First-principles data

At the r2SCAN+rVV10 level, rhombohedral graphite (C) shows an average linear thermal expansion coefficient at 300 K of 7.4 ppm/°C, an αL (full QHA, 300 K) of 8.6 ppm/°C, a mean Gruneisen coefficient γ(300 K) of 0.51, a (∂P/∂T)_V at 300 K of 0.81 MPa/K, a zero-point lattice expansion ΔV/V of 0.98 % of volume and a V(300 K) of 8.87 Å³ per atom. Experimentally, it has a volume of 8.74 Å³/atom (diffraction). Experimentally, C (diamond, Fd-3m) has a linear thermal expansion coefficient of 1 10⁻⁶/K (298 K) and a Grüneisen parameter of 1.1 (derived from expansion, compressibility and heat capacity).